Computed values

compound, symmetry, theory, remark, magnetic moment [μB per atom], expt.
Cs2KVCl6, "Fm-3m, no. 225", LDA, -, 0.2, -
olivine lithium zinc chloride, -, r2SCAN+rVV10, -, 0.0, -
Mn2Rh3Sn, "Cmmm, no. 65", r2SCAN, -, 1.6, -
NiRh2Ir, "P4mm, no. 99", r2SCAN, -, 0.2, -
GdRh2, "Fd-3m, no. 227", r2SCAN, -, 2.3, saturation moment per atom = 2.343 μB (magnetisation in fields up to 50 kOe)
Co6ZnGaPb4, "P6/mmm, no. 191", AM05, doubtful, 0.3, -
Pu4BiAs3, "Pm-3m, no. 221", v2-sregTM, -, 2.5, -
LiCuFeSnS4, "Pc, no. 7", r2SCAN, -, 0.0, -
ordered Hf0.875Ti0.125O2, "P-1, no. 2", HSE06, -, 0.0, -
Sr2CrSnO6, "C2/m, no. 12", r2SCAN+U, -, 0.2, -
ScTiFe3Re, R3m, PBEsol, not the ground state, 0.3, -
CoFe8Ga7Te8O48, P312, HSE06, -, 0.0, -
Mg2Co3Ga5, "C2/c, no. 15", r2SCAN, -, 0.0, -
NaFeO6Cl, "P312, no. 149", PBEsol, -, 0.2, -
Sr8Ir4CoPt3, "R3m, no. 160", PBEsol, -, 0.1, -
FeScSi2O7, "C2, no. 5", r2SCAN+U, -, 0.0, -